DFT results

r²SCAN predicts that MoTaC [P2<sub>1</sub>/c] has a total magnetic moment per atom of 0.0 μB per atom.
r²SCAN gives β-NiZn [Pm-3m] a width of the spectral range with hyperbolic behavior of 0.00 eV, a chroma √(a*² + b*²) of 14, a CIELAB L* of 81, a redness (a*) of -3, a color coordinate b* of 13 and a minimum plasma energy over polarizations of 6.43 eV.
Experiment gives TlInSe2 (I4/mcm) a volume of 27.77 Å³/atom (diffraction). r²SCAN gives TlInSe<sub>2</sub> (thallium indium diselenide) [P6<sub>3</sub>/mmc] a V/N of 27 A^3/atom.
DFT-LDA predicts that PtHg2 [P4/mmm] has a lowest zone-center optical phonon frequency (negative if imaginary) of 51.44 cm⁻¹.
r²SCAN gives Pt<sub>4</sub>CaSi<sub>4</sub> [I422] a min. optical phonon freq. of 35 cm⁻¹, a highest Γ-point phonon frequency without LO–TO splitting of 447 cm⁻¹ and a partial-Hessian vibrational wavenumber of Ca (other atoms frozen) of 106 cm⁻¹.
GGA-PBEsol predicts that PtThP [I4<sub>1</sub>md] has a total magnetic moment per atom of 0.0 μB per atom.
r²SCAN gives PtPd<sub>2</sub>Mg<sub>2</sub>Na [P4/mmm] a V/N of 16 A^3/atom.
r²SCANh gives cubic hafnium tungstate a theoretical E<sub>gap</sub> of 5.3 eV.
GGA-PBEsol gives cation-first AlInAs<sub>2</sub>/Ga<sub>3</sub>InAs<sub>4</sub> at −1% strain with Si–Si pairs a magnitude of the barrier strain of 2.92 %.
r²SCAN predicts that AuY<sub>2</sub> [Pnma] has a total magnetic moment per atom of 0.0 μB per atom.
r²SCAN+rVV10 gives InCa<sub>3</sub>S<sub>4</sub> [I4/mmm] a formation energy from the elements of -2.0 eV per atom.
strained cells' levels (r²SCAN, without spin-orbit coupling) gives Cd<sub>2</sub>AgLuSe<sub>4</sub> [P3m1] (temperature: 300, bands: hse06, carriers: electrons, doping: 19) an electron deformation potential of 4.4 eV.
PBE+D3(BJ) predicts that AlBaSi [P-6m2] has a Debye temperature from elastic constants of 353.8 K.
In experiments on unstrained CdTe (F-43m), the band gap is 1.5 eV (bulk). GGA-PBEsol gives CdTe (cadmium telluride) (ε = +2.4% along [110], all other strain components zero) a theoretical smallest direct gap of 0.528 eV.
In the lab, CaH2 (Pnma) shows a density of 1.9 g/cm³ (orthorhombic, calculated from unit cell) and a cohesive energy of 2.75 eV per atom. GGA-PBE gives cotunnite-type calcium hydride [Pnma] a density of 1.96 g/cm3, a formation energy with respect to competing phases of -564 meV atom⁻¹ and a crystal binding energy relative to isolated atoms of 2.71 eV per atom.
DFT-LDA gives CuBe [R-3m] a theoretical E<sub>gap</sub> of 0.0 eV.
PET-OMat-S (machine-learned potential) gives V3S2 [R32] a lowest zone-center optical phonon frequency (negative if imaginary) of 167.1 cm⁻¹.
As measured, LiF (Fm-3m) has a density of 2.64 g/cm³ (NaCl type). DFT-LDA gives LiF [Fm-3m] a density of 2.88 g/cm3.
r²SCAN predicts that Hg(SCN)2 [C2/m] has a high-frequency dielectric constant ε<sub>∞</sub> of 3.78.
B3LYP predicts that InBN<sub>2</sub> [P-4m2] has a theoretical E<sub>gap</sub> of 2.5 eV.
G0W0 from r²SCAN, before the exciton predicts that Ca<sub>2</sub>MgSi<sub>2</sub>O<sub>7</sub> (dicalcium magnesium disilicate) [P2<sub>1</sub>/c] has a theoretical G0W0 band gap without excitonic effects of 7.92 eV.
r²SCAN predicts that body-centered cubic barium (at 3 GPa) has an average electron speed at the Fermi level of 4.853 10⁵ m/s, a direction-averaged ω<sub>p</sub> of 3.900 eV and a direction-averaged ρλ of 17.17 10⁻¹⁶ Ω m².
HSEsol gives SrCuScTe3 [Cmcm] a theoretical lowest direct bandgap of 1.14 eV, a theoretical band gap in the presence of spin-orbit coupling of 0.56 eV, a density of 5.94 g/cm3 and a formation energy with respect to competing phases of -17 meV atom⁻¹.
HSE gives SnOF<sub>2</sub> [Imma] a theoretical lowest direct bandgap of 3.64 eV.
As measured, Sc2MnS4 (Fd-3m) has a density of 3.03 g/cm³ (spinel). r²SCAN predicts that Sc<sub>2</sub>MnS<sub>4</sub> [Fd-3m] has a density of 3.04 g/cm3, a formation energy with respect to competing phases of -14 meV atom⁻¹ and a crystal binding energy relative to isolated atoms of 5.20 eV per atom.
r²SCAN gives Sc<sub>3</sub>B<sub>2</sub>N<sub>3</sub> [Cmmm] a formation energy from the elements of -1.7 eV per atom.
PBE+U predicts that TlMn<sub>2</sub>NaF<sub>7</sub> [Imm2] has a largest on-site spin moment of 4.610 Bohr magnetons.
r²SCAN gives GaSrSbO [R3m] a V/N of 24 A^3/atom.
RPBE gives the Fe<sub>5</sub>Sb<sub>4</sub> (011) surface [Imm2] a RPBE-calculated hydrogen adsorption energy ΔE_H* of -0.37 eV, a CO adsorption energy (RPBE) of -1.47 eV and a ΔE(*H) − ΔE(*CO) (GGA-RPBE) of 1.10 eV.
As measured, Ir (Fm-3m) has a volume of 14.15 Å³/atom (diffraction). GGA-PBE predicts that Ir (iridium) has a V/N of 15 A^3/atom.
r²SCAN gives CdNiVO4 [Imma] a max. atomic moment of 1.60 Bohr magnetons, a J<sub>s</sub> of 0.44 T and an E(lowest non-FM order) − E(FM) of 5 meV per magnetic atom.
PBE gives InP on +2.5%-strained Ga<sub>3</sub>InAs<sub>4</sub> (cation first) (remark: positive if it keeps its carrier in the second material) a valence band offset of 0.408 eV and a conduction-band discontinuity ΔE<sub>C</sub> of 0.414 eV.